Calculated properties

Within r2SCAN, Mn3NaO6 (No. 12) is found to have a volume of 12 Å^3/atom.
Within optB88-vdW, Hg3Tl2Te4 (No. 15) is found to have a heat of formation of -0.2 eV per atom.
The (001) surface of AuRuTe4 (P2/m) (ending in half a plane of Au over Te) was studied in r2SCAN+rVV10, where its work function Φ equals 5.1 eV.
Within HSE06, 9R-BaRuO3 (R-3m) (-1.2% uniaxial strain along [11-20]) is found to have a theoretical band gap E_g of 0.0 eV.
C22H16CuN10O6 (P-1) was studied in HSE06, where its largest absolute integrated magnetization in any Cu atomic sphere equals 0.74 Bohr magnetons.
Within r2SCAN, Al3NiZr (No. 62) (remark: metallic, and in good metals electrons carry most of the heat) is found to have a B/G of 1.62, a longitudinal wave velocity of 6.90 km s⁻¹, a transverse speed of sound of 4.01 km s⁻¹, an average elastic wave velocity v_m of 4.45 km s⁻¹, a Debye temperature θ_D of 528 K and a κ_min of 1.3 W/(m K).
Mg2Na2P3O9N (No. 198) (at a temperature of 600 K) was studied in r2SCAN, where its frequency below which phonons contribute 50% of κ_L in 100 nm grains equals 54 cm-1 and its frequency below which phonons contribute 90% of κ_L in 100 nm grains equals 188 cm-1.
PbK2Se2O8 (No. 166) (-1.6% equibiaxial strain in (11-20)) was studied in HSE06, where its theoretical lowest direct band-gap energy E_dir equals 5.699 eV.
Within HSE06, the (0001) surface of SrIr2P2 (P3221) (ending in Ir over P, from the bulk band edges) is found to have an E_vac − E_CBM of 3.7 eV.
Within r2SCAN, PdMoHf4 (No. 123) is found to have a theoretical band gap E_g of 0.0 eV.
hexagonal MnHoO3 (No. 185) was studied in HSE06+D3 (remark: 4f levels left out), where its theoretical band gap E_g equals 2.7 eV. Experiment gives it an optical gap of 1.35 eV (powder, absorption edge).
Sn2PbBaO6 (No. 25) (-4.5% equibiaxial strain in (010)) was studied in r2SCAN, where its volume equals 13 Å^3/atom.
Within PBEsol, KHF2 (No. 12) (in the TlHF2 lattice) is found to have a compression modulus of 11 GPa. Measurements on unstrained KHF2 (I4/mcm) find a bulk modulus of 25.1 GPa (powder).
Electrons in La2OSeF2 (R-3m) was studied in HSE06 + spin-orbit coupling, where its maximum power factor per unit relaxation time (PF/τ) at 300 K equals 7.3 ×10¹⁰ W/(m K² s), its maximum power factor per unit relaxation time (PF/τ) at 600 K equals 14 ×10¹⁰ W/(m K² s) and its maximum power factor per unit relaxation time (PF/τ) at 900 K equals 18 ×10¹⁰ W/(m K² s).
ordered In0.875Ga0.125P0.25As0.75 (No. 25) (+2% equibiaxial strain in (001)) was studied in PET-OMat-S (machine-learned potential), where its strain energy per atom equals 5.067 meV per atom and its average in-plane stress (tensile positive) equals 1.420 GPa.
CoCuF4 (No. 65) was studied in HSE06, where its theoretical band gap E_g equals 3.0 eV.
GaPtRhFe3 (No. 44) was studied in r2SCAN, where its G equals 75 GPa and its Young's modulus E equals 199 GPa.
Within MACE-MPA-0 (machine-learned potential), Ag3Ta2 (No. 139) is found to have a volume of 18 Å^3/atom.
Within HSE06, VTiGe (No. 139) (+1% [100] uniaxial strain) is found to have a theoretical band gap E_g of 0.0 eV.
Within AM05, delafossite AlCuO2 (No. 166) (+0.8% [11-20] uniaxial strain) is found to have a volume of 10 Å^3/atom. Experimentally, unstrained AlCuO2 (R-3m) has a volume of 10.04 Å³/atom (diffraction).
InF3 (C2/m) was studied in r2SCAN, where its volume equals 15 Å^3/atom. In experiments on InF3 (R-3c), the volume is 15.19 Å³/atom (diffraction).
Within HSE06 + spin-orbit coupling, holes in the valence band of ZnPo (No. 216) is found to have a Seebeck coefficient α for a doping density of 1e+18/cm³ at 300 K of -19 μV/K, a Seebeck coefficient α for a doping density of 1e+19/cm³ at 300 K of 175 μV/K and a Seebeck coefficient α for a doping density of 1e+20/cm³ at 300 K of 73 μV/K.
AlScBa2S5 (No. 36) (at a temperature of 600 K) was studied in r2SCAN+rVV10, where its third-order force as a percentage of the second-order force for classical thermal displacements equals 26, its four-phonon scattering as a percentage of all scattering of heat-carrying phonons equals 12 and its wave-like tunneling share of κ_L in percent equals 13.
FeYTeO6 (No. 163) was studied in r2SCAN+U, where its 1D u_rms(Y) at 0 K equals 0.036 angstrom, its 1D u_rms(Fe) at 0 K equals 0.039 angstrom, its 1D u_rms(Te) at 0 K equals 0.028 angstrom and its 1D u_rms(O) at 0 K equals 0.054 angstrom.
AgBr3 (No. 166) was studied in r2SCAN+rVV10 shifted to the HSE06 gap, where its long-wavelength refractive index equals 2.55, its electronic part of the relative permittivity (ε_el) equals 6.49, its n(589 nm) equals 3.14, its birefringence in the long-wavelength limit equals 1.537, its optical birefringence at 589 nm equals 2.584 and its threshold energy for direct absorption of 1 per micrometer equals 1.72 eV.
Within r2SCAN, GaAuV2 (No. 129) is found to have a Ga 4p orbital occupancy per atom of 2.5 and an occupied Ga 4p band centre relative to E_F of -3.09 eV.
Within r2SCAN, Au5Ge3F (P4/nmm) is found to have a volume of 19 Å^3/atom.
Co2Cu (P-3m1) was studied in MACE-MPA-0 (machine-learned potential), where its compression modulus equals 176 GPa.
Ti2CoRh (Fm-3m) was studied in r2SCAN, where its colour parameter L* equals 76, its CIELAB a* (+ red, − green) equals 2, its CIELAB b* equals -3 and its colour coordinate C* (CIELAB) equals 4.
Si_i migration in monoclinic ZrO2 (+4 charge state) was studied in r2SCAN (remark: this method missed its lab check), where its barrier height for (1 0 0) in-plane migration equals 2.27 eV.
Pm-3n V3Sb(110) on P4/nmm LaSF(001) was studied in r2SCAN+rVV10, where its shortest distance across the interface equals 2.23 angstrom and its interface dipole equals -0.734 eV.
Electrons in Ag6Te2Se (C2/m) was studied in r2SCAN + spin-orbit coupling (remark: The undoped crystal's own electrons and holes change the coefficient by 10 μV/K or more up to 10¹⁸ per cm³ at 300 K, up to 10¹⁹ at 600 K and up to 10¹⁹ at 900 K, and the second set's often at heavier doping and lower temperature too. Those values hang on the gap, and on giving electrons and holes the same relaxation time. r2SCAN usually makes a gap too narrow. HSE06 gives these bands a gap of 0.07 eV), where its Seebeck coefficient α for a doping density of 1e+18/cm³ at 600 K equals -62 μV/K, its Seebeck coefficient α for a doping density of 1e+19/cm³ at 600 K equals -107 μV/K and its Seebeck coefficient α for a doping density of 1e+20/cm³ at 600 K equals -81 μV/K.